DFT results

When Cs₂CuCl₃F [No. 71] is calculated with r2SCAN+rVV10 shifted to the HSE06 gap, the refractive index extrapolated to infinite wavelength is 1.82, the optical permittivity ε_opt is 3.32, the index of refraction n for 589 nm light is 1.94, the static electronic birefringence is 0.464, the double refraction for 589 nm light is 0.704 and the direct absorption onset at α = 1 μm⁻¹ is 3.01 eV. When rock salt lithium hydride is calculated with optB88-vdW, the orientation-averaged shear modulus G is 42.7 GPa, the Young's modulus (isotropic average) is 91.6 GPa, the Poisson's ratio (polycrystalline average) is 0.0721, the c11 is 79.5 GPa, the c12 is 13.8 GPa and the c13 is 13.8 GPa. Experimentally, LiH (Fm-3m) has a shear modulus of 35 GPa (polycrystal, 298 K, 7Li isotope, ultrasound), a Young's modulus of 79.3 GPa (polycrystal, 298 K, 7Li isotope, Voigt average of single-crystal constants, ultrasound), a Poisson's ratio of 0.106 (isotropic average of measured elastic constants), a C11 of 66.33 GPa (single crystal, 298 K, natural Li isotopes, adiabatic) and a C12 of 14.93 GPa (single crystal, 298 K, 7Li isotope, adiabatic). We ran DFT-PBEsol on V11Ni [Immm] and found that its bulk elastic modulus is 201 GPa. When SrCaPd5Ge2 [P4/mmm] is calculated with DFT-r2SCAN, the Sr 4d partial density of states at the Fermi level per eV per Sr atom is 0.30, the Ca 3d partial density of states at the Fermi level per eV per Ca atom is 0.39, the Pd 4d partial density of states at the Fermi level per eV per Pd atom is 0.24, the Ge 4s partial density of states at the Fermi level per eV per Ge atom is 0.052 and the Ge 4p partial density of states at the Fermi level per eV per Ge atom is 0.58. When Ga4AlN4P [R3m] is calculated with DFT-PBEsol, the near-Fermi-level density of states (DOS, window half-width ≈ 0.2 eV) is 0.069 states/eV per atom. We ran DFT-PBEsol on RuPt₃ [No. 221] and found that its c44 is 150.8 GPa, its Poisson's ratio (Hill) is 0.323, its polycrystalline longitudinal sound velocity is 4.880 km s⁻¹, its polycrystalline transverse sound velocity is 2.494 km s⁻¹ and its Debye temperature from elastic constants is 340.5 K. We ran DFT-r2SCAN on PbCd₃(CO₃)₄ [No. 155] and found that its electric field gradient V_zz at Pb is -8.20 ×10²¹ V/m², its electric field gradient asymmetry η at the lead nucleus is 0.00, its electric field gradient V_zz at Cd is -1.83 ×10²¹ V/m² and its electric field gradient asymmetry η at the cadmium nucleus is 0.32. When In₂Al₂GaN₄As [No. 44] is calculated with DFT-r2SCAN, the E_f is -0.56 eV per atom. When Ta49Si15 [P1] is calculated with DFT-r2SCAN, the bulk elastic modulus is 216 GPa. When Cd₃(C₄O₄)₂(OH)₂ [No. 12] is calculated with r2SCAN+rVV10, the elastic modulus c44 is 21.0 GPa, the elastic modulus c55 is 25.4 GPa, the elastic modulus c66 is 22.1 GPa, the elastic modulus c15 is 12.9 GPa, the elastic modulus c25 is 8.1 GPa and the elastic modulus c35 is 15.4 GPa. We ran DFT-r2SCAN on Zr8C2N [C2/m] and found that its magnetic moment is 0.00 μ_B/atom. We ran PET-MAD-S 1.6 (machine-learned potential) on TaRh₂Al [No. 123] and found that its E_f is -0.82 eV per atom. We ran r2SCAN+rVV10 on C6H6Br2Cl2CuN4 [P21/c] and found that its mean Bader effective charge Q_B of Cu is 1.10 e, its mean Bader effective charge Q_B of C is 0.31 e, its mean Bader effective charge Q_B of N is -0.81 e, its mean Bader effective charge Q_B of H is 0.28 e, its mean Bader effective charge Q_B of Br is -0.04 e and its mean Bader effective charge Q_B of Cl is -0.65 e. When Zn₄B₆O₁₃ [No. 217] is calculated with DFT-HSE06, the HSE06-BTE ratio of four-phonon to total scattering for heat-conducting modes at T = 300 K is 3.3 %. We ran DFT-PBEsol on LaCN2F [P21/m] and found that its ⟨ε_∞⟩ is 4.410 and its n_avg (long-wavelength limit, mean over directions) is 2.100. We ran optB88-vdW on YAg [No. 63] and found that its mean atomic volume is 24.7 Å³/atom. When YAg (Pm-3m) is measured, the volume is 23.70 Å³/atom (diffraction). When electrons in MoSeS [P-3m1] is calculated with HSE06+SOC, the S (300 K, doping 1e+18 cm⁻³) is -647 uV/K, the S (300 K, doping 1e+19 cm⁻³) is -449 uV/K, the S (300 K, doping 1e+20 cm⁻³) is -257 uV/K and the S (300 K, doping 1e+21 cm⁻³) is -93 uV/K. We ran r2SCAN+SOC on electrons in Ba2Ca2Sb2O [I4/mmm] (remark: The undoped crystal's own electrons and holes change the coefficient by 10 μV/K or more up to 10¹⁸ per cm³ at 600 K and up to 10¹⁸ at 900 K, and the second set's often at heavier doping and lower temperature too. Those values hang on the gap, and on giving electrons and holes the same relaxation time. r2SCAN usually makes a gap too narrow. HSE06 gives these bands a gap of 0.72 eV) and found that its S (600 K, doping 1e+18 cm⁻³) is -408 uV/K, its S (600 K, doping 1e+19 cm⁻³) is -229 uV/K and its S (600 K, doping 1e+20 cm⁻³) is -85 uV/K. We ran DFT-r2SCAN on Y₃Mg₃Au₂Zn [No. 189] and found that its ⟨V_Bader⟩(Y) is 17.5 Å3, its ⟨V_Bader⟩(Mg) is 8.7 Å3, its ⟨V_Bader⟩(Au) is 41.2 Å3 and its ⟨V_Bader⟩(Zn) is 42.4 Å3. We ran r2SCAN with HSE06's shift on a-Ge₀.₅Te₀.₃₅Se₀.₁₅ (remark: a learned potential made the glass) and found that its real part of the refractive index at 1550 nm is 4.355. When Li₂TlF₅ [No. 63] is calculated with r2SCAN+SOC, the r²SCAN bandgap including SOC is 3.56 eV. When MgTiZn₂ [No. 225] is calculated with DFT-r2SCAN, the plasma frequency is 3.78 eV, the RMS Fermi velocity is 4.64 ×10⁵ m/s and the bulk resistivity × electron mean free path is 16.5 ×10⁻¹⁶ Ω m². We ran DFT-r2SCAN on CaPd₂In [No. 194] and found that its imaginary part of the dielectric constant due to interband transitions at 3 eV is 6.4 and its imaginary part of the dielectric constant due to interband transitions at 5 eV is 4.1. We ran DFT-r2SCAN on NaCl3 [Pm-3n] and found that its 3p orbital population per Cl atom (occupied states) is 5.3 and its centre of gravity of the occupied Cl 3p states with respect to the Fermi energy is -1.69 eV. We ran DFT-r2SCAN on Yb₂Au₂Pb [No. 127] and found that its elastic modulus c11 is 98.1 GPa, its elastic modulus c12 is 56.5 GPa, its elastic modulus c13 is 51.9 GPa, its elastic modulus c33 is 83.1 GPa, its elastic modulus c44 is 34.1 GPa and its elastic modulus c66 is 27.9 GPa. We ran r2SCAN+rVV10 with HSE06 band edges on zinc-site indium (In_{Zn}) in zinc telluride (ZnTe) [No. 186] (2b site (1/3, 2/3, 0.75), under the growth conditions most favorable for the defect) and found that its ΔH_f (E_F = E_VBM + E_g/2) is 0.55 eV. When C₂₄H₁₆Cl₄Hg₂N₆ [No. 2] is calculated with r2SCAN+rVV10, the calculated minimum direct energy gap is 2.38 eV and the calculated band gap in the presence of spin-orbit coupling is 2.35 eV. When ordered Hf₀.₅Zr₁.₅Se₃ [No. 12] is calculated with DFT-r2SCAN, the imaginary part of the dielectric constant due to interband transitions at 0.5 eV is 5.1, the imaginary part of the dielectric constant due to interband transitions at 0.75 eV is 9.1, the imaginary part of the dielectric constant due to interband transitions at 1 eV is 28, the imaginary part of the dielectric constant due to interband transitions at 1.25 eV is 18, the imaginary part of the dielectric constant due to interband transitions at 1.5 eV is 7.9 and the imaginary part of the dielectric constant due to interband transitions at 2 eV is 4.5. We ran optB88-vdW on C₁₀H₆Cl₂N₂S₂ [No. 2] and found that its average electron effective mass is 0.94 m₀. When CuAlSiSe₄ [No. 82] (T = 300 K) is calculated with DFT-r2SCAN, the cubic force at classical thermal amplitudes (% of harmonic) is 18, the four-phonon scattering as a percentage of all scattering of heat-carrying phonons is 9 and the off-diagonal contribution to lattice thermal conductivity in percent is 1. We ran DFT-r2SCAN on CuAl₄ [No. 87] and found that its ⟨V_Bader⟩(Cu) is 16.8 Å3 and its ⟨V_Bader⟩(Al) is 14.5 Å3. We ran DFT-HSE06 on Sb on Sn's site in SnS2 [R-3m] (site 3a at 0 0 0) and found that its (+1/0) donor level above the valence band is 1.43 eV, its (+1/0) donor level below the conduction band is 0.84 eV, its (0/-1) acceptor level above the valence band is 1.93 eV and its (0/-1) acceptor level below the conduction band is 0.34 eV.